DFT results

| Crystal | Symmetry | Case | Functional | Remark | Result | lab value |
|---|---|---|---|---|---|---|
| tetragonal MgCdGe₂As₄ | I4̄ | vacancy on the magnesium sublattice (VMg), at the allowed chemical potentials that minimize its formation energy | r²SCAN+rVV10 with HSE06 band edges | - | ΔEf(q = -1) with the Fermi energy at the VBM 2.30 eV; ΔEf(q = -2) with the Fermi energy at the VBM 2.54 eV | - |
| tetragonal V₅S₄ | I4/m | substitutional palladium on the vanadium site (Pd_{V}) (7-fold site), 1 out of 15 | r2SCAN | - | energy of substitution 1.67 eV | - |
| tetragonal copper niobium selenide | I4̄2m | - | BLYP | - | computed band gap Eg 0.18 eV | Cu3NbSe4 (P-43m): optical gap 2.17 eV (from a Tauc plot for direct transitions, at an unstated temperature, by diffuse reflectance, on a powder) |
| Zr6OS | R-3 | - | r2SCAN | - | 15 component of the elastic stiffness tensor in Voigt notation 13.7 GPa | - |
| Y6AsSe5 | C2/m | - | r2SCAN | - | dNN(Y–As) 2.80 Å; dNN(Y–Se) 2.88 Å | - |
| Cs2Na2Mg3CdSb4 | Cm | - | r2SCAN | - | hole effective mass (harmonic mean over directions) 0.670 m0; alloy formation enthalpy from the P3̄m1 parent compounds CsNaCd₂Sb₂ and CsNaMg₂Sb₂ 1.738 meV atom⁻¹ | - |
| monoclinic Ca₃Cu₄Zn₂ | C2/m | - | r2SCAN | - | avg. Bader vol. (Ca) 14.3 Å³; avg. Bader vol. (Cu) 22.7 Å³; avg. Bader vol. (Zn) 21.6 Å³ | - |
| Rb2UBr4Cl2 | C2/m | - | r²SCAN+U | - | dNN(U–Cl) 2.59 Å; dNN(U–Br) 2.80 Å; dNN(Rb–Cl) 3.38 Å | - |
| arsenopyrite-type RuSbS | - | substitutional oxygen on the sulfur site (OS) | r²SCAN with HSE06 band edges | further charges may be stable | photoluminescence linewidth at room temperature for recombination of a valence-band hole with the defect in charge state -1 0.29 eV | - |
| cubic Ca₈N₄Se | F4̄3m | - | r2SCAN | - | highest electromechanical coupling k² in the thickness-shear mode 9.4 %; highest e31,f under substrate clamping 0.64 C/m²; maximum harvesting FOM (e31,f)²/(ε_0ε_r) 2.8 GPa | - |
| monoclinic SrAcTcN₄ | P2₁/m | - | r2SCAN | - | E above hull 0.0 meV atom⁻¹; cohesive energy 5.31 eV/atom; density ρ 6.15 g/cc; energy of formation including the spin-orbit interaction -0.922 eV/atom | - |
| hexagonal Hf₅Ge₃ | P6₃/mcm | -1.5% biaxial strain parallel to (0001) | PBEsol | - | density of states within about 0.4 eV of the Fermi energy 0.504 states/eV per atom; strain energy 10.13 meV atom⁻¹; half-trace of the in-plane stress tensor (compression negative) -5.815 GPa | - |
| Cr2RuIr9 | P4/mmm | - | r2SCAN | - | Cr 3d contribution to N(EF) in states per eV per Cr atom 0.75; Ru 4d contribution to N(EF) in states per eV per Ru atom 1.06; Ir 5d contribution to N(EF) in states per eV per Ir atom 0.66 | - |
| 1L α-In₂Se₃ (tetrahedral In down) on a Tl(101̄0) electrode | - | - | r²SCAN+rVV10 with HSE06 band edges | this method failed a lab check: a barrier's change between two contacts, against spectra | n-type barrier height 0.0797 eV; p-type barrier height 1.46 eV | - |
| ThGeS | I4/mmm | - | r2SCAN | - | resistivity–mean free path product along the worst axis 209 ×10⁻¹⁶ Ω m² | - |
| monoclinic elemental selenium | C2/m | at p = 4 GPa | rVV10 | - | lowest q = 0 optical phonon frequency ν_opt (minus sign if imaginary) -106.9 cm⁻¹ | - |
| rhombohedral sodium cyanate | R3m | - | r2SCAN | signs depend on the cell's orientation | ionic part of the EO coefficient r33 0.32 pm/V; ionic part of the EO coefficient r51 0.52 pm/V; ionic part of the EO coefficient r22 0.18 pm/V; ionic part of the EO coefficient r13 0.19 pm/V | - |
| P2/c InTaO4(11-1) on C2/c SrSiO3(10-1) | - | - | r²SCAN+rVV10 | - | work of separation 1.18 J/m2; closest atomic contact across the interface 1.99 Å; interface dipole (ID) 0.98 eV | - |
| tetragonal Hf₆InSn | P4/mmm | - | r2SCAN | - | mean net atomic charge of Hf from Bader analysis 0.47 e; mean net atomic charge of In from Bader analysis -1.31 e; mean net atomic charge of Sn from Bader analysis -1.51 e | - |
| hexagonal Sc₂PdAl₃ | P6₃/mmc | - | r2SCAN | - | 450 nm reflectance 45 %; 550 nm reflectance 54 %; 633 nm reflectance 55 %; 650 nm reflectance 56 % | - |
| orthorhombic tellurium(IV) oxide | Fdd2 | +1% biaxial strain parallel to (001) | r2SCAN | - | lowest q = 0 optical phonon frequency ν_opt (minus sign if imaginary) 135.6 cm⁻¹; average ε∞ 4.400; n∞ (orientational average) 2.098 | unstrained TeO2 (P41212): refractive index 2.26 (at 633 nm); unstrained TeO2 (alpha, tetragonal paratellurite, P41212): electronic permittivity 5.38 (single crystal, along c, 300 K, FT-IR reflectance) |
| cubic Rh₂CuGe(100) surface | Fm3̄m | outermost layer a half layer of CuGe, subsurface 2 Rh | r2SCAN | - | direction-averaged surface stress (tensile positive) 2.1 N/m | - |
| tetragonal Pd₄Cu₅ | I4/mmm | - | r2SCAN | - | density of electronic states at εF 0.48 per eV per atom | - |
| Sr2Zn17 | R-3m | - | r2SCAN | - | E_f -0.19 eV/atom | - |
| trigonal Zr₉C₄O₂ | P3̄c1 | - | r2SCAN | - | avg. Bader vol. (Zr) 16.0 Å³; avg. Bader vol. (C) 14.9 Å³; avg. Bader vol. (O) 11.1 Å³ | - |
| KV(SO4)2 | C2/m | at 300 K | r²SCAN+U | - | cutoff frequency for 90% of the phonon heat transport in 100 nm grains 386 cm⁻¹ | - |
| tetragonal Rh₂Zn₂Si | P4/mbm | - | r2SCAN | - | density of electronic states at εF 0.40 per eV per atom | - |
| tetragonal SrTi₂Sb₂O | P4/mmm | - | r2SCAN | - | per-atom electron population of the occupied O(2p) states 4.9; oxygen 2p band centre (filled states only, Fermi level at zero) -6.13 eV | - |
| triclinic Ni₂Pd₅Au₂ | P1̄ | - | r2SCAN | - | magnetic moment at the Ni site 1.14 μB | - |
| SrReO4Cl | C2/m | - | r2SCAN | - | electron effective mass m* 3.00 m0 | - |
| a-SiO₂ with a MoNb metal gate | - | - | r²SCAN with HSE06 band edges | a learned potential made the glass; doubtful | p-type barrier height 5.305 eV | - |
| Ti4NbC4 | I4/m | - | r2SCAN | - | a-axis resistivity at room temperature 28 μΩ cm; electrical resistivity along the c axis at room temperature 45 μΩ cm | - |